Computed values

r²SCAN predicts that ThPa2Fe (Cmcm, #63) has a reflectance (450 nm) of 66 %, a reflectance (550 nm) of 66 %, a reflectance (633 nm) of 67 % and a reflectance (650 nm) of 67 %.
r²SCAN gives NaGaSi2O6 (C2/c) (at 600 K) a lattice thermal conductivity within one 100 nm grain (a) of 2.5 W/(m K), a lattice thermal conductivity within one 100 nm grain (b) of 2.6 W/(m K) and a lattice thermal conductivity within one 100 nm grain (c) of 4.5 W/(m K).
GGA-PBEsol predicts that substitutional Au on the Cu site (Au_Cu) in UCu2As2 (P-3m1, #164) (1 in 12) has a lattice constant a of 4.022 Å, a lattice constant c of 6.486 Å, a mean distance from the doped site to its 4 nearest neighbours of 2.553 Å and a change in volume per atom of 1.248 %.
PET-OMat-S (machine-learned potential) gives RhNi3 (I4/mmm, #139) a shear modulus (Hill average) of 91.08 GPa, a Young's modulus (Hill average) of 237.2 GPa, an elastic constant C11 of 270.3 GPa, an elastic constant C12 of 164.6 GPa, an elastic constant C13 of 162.6 GPa and an elastic constant C33 of 278.1 GPa.
r2SCAN+D4 gives HgO (P41) a volume of 17.1 Å³ per atom. In the lab, HgO (Imm2) shows a volume of 16.13 Å³/atom (diffraction).
r²SCAN predicts that Ga2AlCrSe6 (C2/c) has a mean Bader charge (Ga) of 1.11 e, a mean Bader charge (Al) of 2.23 e, a mean Bader charge (Cr) of 1.28 e and a mean Bader charge (Se) of -0.96 e.
r2SCAN + SOC gives C12H10Cl2N4Zn (C2/c, #15) a valence spin splitting of 0.00 meV, a valence spin splitting coefficient α of 0.00 eV Å, a conduction spin splitting of 0.00 meV and a conduction spin splitting coefficient α of 0.00 eV Å.
MACE-MPA-0 (machine-learned potential) predicts that NbPd3Ge2 (P6_3/mmc, #194) has a bulk modulus of 161 GPa.
r²SCAN predicts that a (010)-oriented surface of BaRh2(P2O7)2 (P-1, #2) (half a plane of Ba termination above O) has an outer atoms move out from slab middle (Ba) of -0.15 Å.
PET-OMAD-S (machine-learned potential) predicts that ZnInAl3 (Cm, #8) (remark: doubtful) has a lowest optical phonon at the zone centre (negative if imaginary) of 68.78 cm⁻¹.
r2SCAN+rVV10 with HSE06 band edges predicts that a vacant Se site (Va_Se) in ordered Mg0.25Hg0.25Zn0.5Se (I-42m, #121) (in the growth that favours it most) has a formation energy with Fermi level at valence band top (charge +2) of 0.49 eV, a formation energy with Fermi level at valence band top (charge +1) of 1.64 eV, a formation energy with Fermi level at valence band top (charge 0) of 1.85 eV, a formation energy with Fermi level at valence band top (charge -1) of 4.34 eV and a formation energy with Fermi level at valence band top (charge -2) of 6.37 eV.
r²SCAN predicts that CaAu2Ga (R-3m) has a volume of 21.5 Å³ per atom.
r²SCAN predicts that Sr5AgZn4 (P4/mmm, #123) has a volume of 29.4 Å³ per atom.
r²SCAN gives GeP4 (P2_1/c, #14) an elastic constant (C44) of 32.9 GPa, an elastic constant (C55) of 18.8 GPa, an elastic constant (C66) of 39.4 GPa, an elastic constant (C15) of 3.1 GPa, an elastic constant (C25) of 6.6 GPa and an elastic constant (C35) of -10.8 GPa.
r²SCAN gives ordered Ta0.5Nb0.5As1.25P0.75 (P1, #1) a volume of 17.4 Å³ per atom.
r2SCAN with HSE06 band edges predicts that substitutional Cl on the O site (Cl_O) in MgPt3O6 (Cmmm, #65) (site 4j at 0 0.15 0.5, in equilibrium with the phases into which the crystal would decompose) (remark: further charges may be stable) has a formation energy with Fermi level at valence band top (charge +1) of 2.51 eV and a formation energy with Fermi level at valence band top (charge 0) of 3.71 eV.